Simulation summary

| Crystal | Symmetry | System | experiment | Method | Remark | Result |
|---|---|---|---|---|---|---|
| Ca<sub>3</sub>AsCl<sub>3</sub> | Pm-3m | Se-for-As substitution, Δμ at the growth limit of lowest defect ΔH<sub>f</sub> | - | r2SCAN+rVV10 with HSE06 band edges | further charges may be stable | formation energy E<sub>f</sub> of the defect with charge +1 for a Fermi level at the top of the valence band -1.78 eV; formation energy E<sub>f</sub> of the defect with charge 0 for a Fermi level at the top of the valence band 0.85 eV |
| Sm3CuSiS7 | P63 | - | - | DFT-HSE06 | 4f levels left out | calculated direct gap E<sub>g</sub>^dir 2.76 eV |
| AgIn<sub>5</sub>O<sub>8</sub> | F-43m | - | - | DFT-r2SCAN | - | modulus of rigidity (G) 34.1 GPa; elastic modulus (E) 94.7 GPa; Poisson's ratio 0.39; calculated density 6.92 g/cm³; bulk modulus of elasticity 142 GPa; universal anisotropy factor A<sub>U</sub> 0.26 |
| NbHfPb2O6 | Fm-3m | - | - | HSE03 | - | calculated band gap 0.0 eV |
| bismuth telluride iodide (BiTeI) | P3m1 | - | - | r2SCAN+rVV10 | - | B/G ratio 1.74; v<sub>l</sub> 2.33 km/s; transverse sound velocity 1.33 km/s; average sound speed v<sub>avg</sub> 1.48 km/s; Debye temperature 131 K; theoretical minimum κ<sub>L</sub> 0.24 W/m·K |
| BaAgPoF | P4/nmm | - | - | r2SCAN+rVV10 | - | principal EFG component V<sub>zz</sub> at the Ba site 6.45 ×10²¹ V/m²; EFG asymmetry parameter η at the Ba site 0.00; magnitude of e²qQ/h at the Ba site 36.8 MHz; highest zero-field quadrupole resonance frequency of the Ba nuclei 18.4 MHz; principal EFG component V<sub>zz</sub> at the Ag site -1.27 ×10²¹ V/m²; EFG asymmetry parameter η at the Ag site 0.00 |
| TiTa<sub>3</sub>Mo<sub>4</sub> | P4/mmm | neutral Ta vacancy (site 2 of 3), 32 atoms per supercell | - | DFT-r2SCAN | - | average outward relaxation of the first-neighbor shell around the defect -0.115 Å; maximum atomic displacement in the host lattice 0.116 Å |
| MgCu2Si | Cmcm | - | - | DFT-r2SCAN | - | K<sub>0</sub> 91 GPa |
| perovskite gadolinium orthogallate | - | neutral Gd vacancy, Gd-rich conditions | - | DFT-r2SCAN | - | energy of formation 13.3 eV |
| BaPd<sub>5</sub>Bi<sub>2</sub> | Immm | - | - | DFT-r2SCAN | - | enthalpy of formation -0.4 eV atom⁻¹ |
| BaAg<sub>2</sub>SnSe<sub>3</sub>S | P1 | - | - | r2SCAN+rVV10 | - | Ag-projected mean phonon frequency 74 cm⁻¹; Ba-projected mean phonon frequency 76 cm⁻¹; Sn-projected mean phonon frequency 146 cm⁻¹; Se-projected mean phonon frequency 134 cm⁻¹; S-projected mean phonon frequency 216 cm⁻¹ |
| La<sub>3</sub>Zn<sub>4</sub>Al<sub>4</sub> | Immm | - | - | DFT-r2SCAN | - | density of states at the Fermi level 0.58 per eV per atom |
| BaRh<sub>2</sub>Cu | R-3m | - | - | DFT-r2SCAN | - | enthalpy of formation -0.1 eV atom⁻¹ |
| SrLaCu2As2 | P-3m1 | - | - | DFT-r2SCAN | - | modulus of rigidity (G) 50.1 GPa; elastic modulus (E) 123 GPa; Poisson's ratio 0.23; calculated density 6.36 g/cm³; bulk modulus of elasticity 75.1 GPa; universal anisotropy factor A<sub>U</sub> 0.14 |
| Sc<sub>2</sub>InS | R-3m | - | - | DFT-r2SCAN | - | enthalpy of formation -1.3 eV atom⁻¹ |
| MgHg<sub>2</sub>Br<sub>6</sub> | C2/m | - | - | r2SCAN+rVV10 | - | principal EFG component V<sub>zz</sub> at the Mg site -1.87 ×10²¹ V/m²; EFG asymmetry parameter η at the Mg site 0.07; magnitude of e²qQ/h at the Mg site 9.00 MHz; highest zero-field quadrupole resonance frequency of the Mg nuclei 2.70 MHz |
| CsLiTiF<sub>6</sub> | Pbcn | - | - | r2SCAN shifted to the HSE06 gap | - | photon energy at which the direct absorption coefficient reaches 1 μm⁻¹ 7.18 eV; calculated blueshift of the absorption onset from the bandgap 0.04 eV; photon energy at which the direct absorption coefficient reaches 10 μm⁻¹ 7.49 eV; 589 nm absorption coefficient due to k-conserving transitions 0.00 per μm; ideal solar cell efficiency for a 0.5 μm thick absorber with direct absorption only 0.0 % |
| LaAu<sub>2</sub>ZnGe | I-4m2 | - | - | DFT-r2SCAN | - | ħω_p 4.73 eV; root-mean-square Fermi velocity 6.58 ×10⁵ m/s; ρ<sub>0λ</sub> product 15.3 ×10⁻¹⁶ Ω m²; minimum plasma frequency 3.74 eV; largest principal value of ω<sub>p</sub> 5.15 eV; product of resistivity and electron mean free path along the most favourable axis 12.9 ×10⁻¹⁶ Ω m² |
| Na<sub>2</sub>InAlGe<sub>4</sub>(110) slab | Cc | - | - | r2SCAN+rVV10 | may be polar | surface energy σ 0.8 J/m^2 |
| IrAg3I2F6 | C2/m | - | - | DFT-HSE06 | - | calculated direct gap E<sub>g</sub>^dir 0.37 eV |
| AlPSe | P2<sub>1</sub>/m | - | - | r2SCAN+rVV10 | - | principal EFG component V<sub>zz</sub> at the Al site -2.92 ×10²¹ V/m²; EFG asymmetry parameter η at the Al site 0.23; magnitude of e²qQ/h at the Al site 10.4 MHz; highest zero-field quadrupole resonance frequency of the Al nuclei 3.07 MHz; principal EFG component V<sub>zz</sub> at the P site -10.6 ×10²¹ V/m²; EFG asymmetry parameter η at the P site 0.67 |
| Sc3ZrCu2 | P4mm | - | - | DFT-r2SCAN | - | mean Bader charge on scandium atoms 1.11 e; mean Bader charge on zirconium atoms 0.13 e; mean Bader charge on copper atoms -1.62 e |
| niobium dioxide (NbO<sub>2</sub>) | P2<sub>1</sub>/c | - | - | DFT-r2SCAN | - | mean O Bader volume 12.5 Å^3 |
| cadmium selenide (CdSe) | P4<sub>2</sub>/mnm | - | CdSe (P63mc): volume 28.05 Å³/atom (diffraction) | DFT-r2SCAN | - | volume per atom 30 Å³ per atom |